Calculated properties

Within r2SCAN, ZrHfGe2 (space group No. 166) is found to have a ρλ figure of merit along the worst transport axis of 35.9 ×10⁻¹⁶ Ω m².
Within r2SCAN, SnPO4 (space group No. 12) is found to have a calculated direct band gap of 4.01 eV and a calculated E_gap with SO coupling of 3.71 eV.
Within r2SCAN, Al2AuIr2FeTi2 (space group No. 115) is found to have a D(EF) with spin-orbit interaction of 0.46 per eV per atom.
Ga4In3AuBa2 (space group No. 115) was studied in r2SCAN, where its D(EF) with spin-orbit interaction equals 0.33 per eV per atom.
Within r2SCAN, Sn4Ir4Sr3(100) (space group No. 217) (terminated by half a layer of Sr over 2 Ir) is found to have a work function of 2.47 eV.
Within r2SCAN+U, MnCr2F8 (space group I-42m) (at 300 K) is found to have a third- to second-order force ratio F3/F2 in percent at classical thermal displacements of 17, a 100 × τ_4ph⁻¹/τ_total⁻¹ for heat-carrying modes of 12 and a percentage of κ_lat carried by phonon coherences of 10.
Al2Y6O (space group No. 225) was studied in r2SCAN, where its closest Y–O contact distance equals 2.37 Å and its closest Y–Al contact distance equals 3.38 Å.
Within r2SCAN, CuIrGeS4 (space group Imma) (remark: without LO-TO splitting) is found to have a top zone-centre optical mode of 418 cm⁻¹.
Within r2SCAN+rVV10 with HSE06 band edges, a bilayer with W0.5Mo0.5S2 on top of PtS2 is found to have a conduction band offset Ec(Mo0.5W0.5S2) − Ec(PtS2) of 0.263 eV.
Co substituting for Cr in CrGa4 (space group R-3m) (1 in 5) was studied in r2SCAN+rVV10, where its substitutional energy equals 0.19 eV.
Within r2SCAN, PdNi3Ti2HfAs4 (space group No. 6) is found to have an average Bader charge of Hf of 1.67 e, an average Bader charge of Ti of 1.45 e, an average Bader charge of Ni of -0.17 e, an average Bader charge of Pd of -0.60 e and an average Bader charge of As of -0.87 e.
1T-SnS2 was studied in PBE, where its formation energy from the elements equals -0.39 eV atom⁻¹. In experiments on SnS2 (P-3m1), the formation enthalpy is -40 kcal/mol (berndtite).
VTiC2 (space group No. 194) was studied in PBEsol, where its average volume per atom equals 9.3 Å^3/atom.
Within HSE06+BSE, K4H2ClBr (space group No. 10) is found to have a ground-state direct-exciton binding energy of 1.091 eV, an optical gap (lowest bright exciton) of 3.623 eV and a refractive index at λ = 589 nm from the Bethe–Salpeter equation of 1.877.
CuPt3Pd12 (space group No. 123) was studied in r2SCAN, where its D(EF) with spin-orbit interaction equals 1.39 per eV per atom.
Within r2SCAN, Au2La13 (space group No. 2) is found to have a ρλ figure of merit along the worst transport axis of 40.9 ×10⁻¹⁶ Ω m².
Tl6Br3ClF2 (space group No. 12) was studied in r2SCAN+SOC, where its valence-band spin splitting equals 0.00 meV, its linear spin-splitting coefficient for holes equals 0.00 eV Å, its energy separation of the spin-split conduction bands equals 0.00 meV and its CB spin-splitting coefficient α equals 0.00 eV Å.
Within PET-OMAD-S (machine-learned potential), BiLi3 (space group No. 71) is found to have a B0 of 28 GPa.
Within r2SCAN, Co2NbSc2 (space group No. 71) is found to have a ρλ figure of merit along the worst transport axis of 36.5 ×10⁻¹⁶ Ω m².
Within r2SCAN, CaSiP2 (space group No. 122) (remark: has imaginary modes; without LO-TO splitting) is found to have a top zone-centre optical mode of 506 cm⁻¹.
Ga6Ti5Hf (space group No. 71) was studied in r2SCAN, where its bare intraband plasma frequency ħω_p equals 4.98 eV, its lowest principal unscreened plasma frequency equals 4.39 eV, its lowest plasmon energy ħω_pl equals 15.82 eV, its solar absorptance of an opaque sample equals 46 %, its luminous transmittance T_lum for a 10 nm thin film equals 28 % and its energy width ΔE of the hyperbolic window equals 0.00 eV.
Within r2SCAN+rVV10, MoVO5(001) (space group No. 85) (terminated by O over V and 4 O) is found to have an occupied surface-state energy referenced to the valence band top of 0.36 eV and a mean in-plane tensile surface stress of 0.3 N/m.
Within PBE+D3, LuMnO3 (space group P63cm) is found to have a calculated bandgap of 0.60 eV. Measurements on it find a band gap of 1.1 eV (single crystal, onset of optical conductivity).
U2Co3O8 (space group No. 58) was studied in r2SCAN+U, where its electron effective mass me* along the a direction equals 3.4 m_e and its me*[001] equals 16 m_e.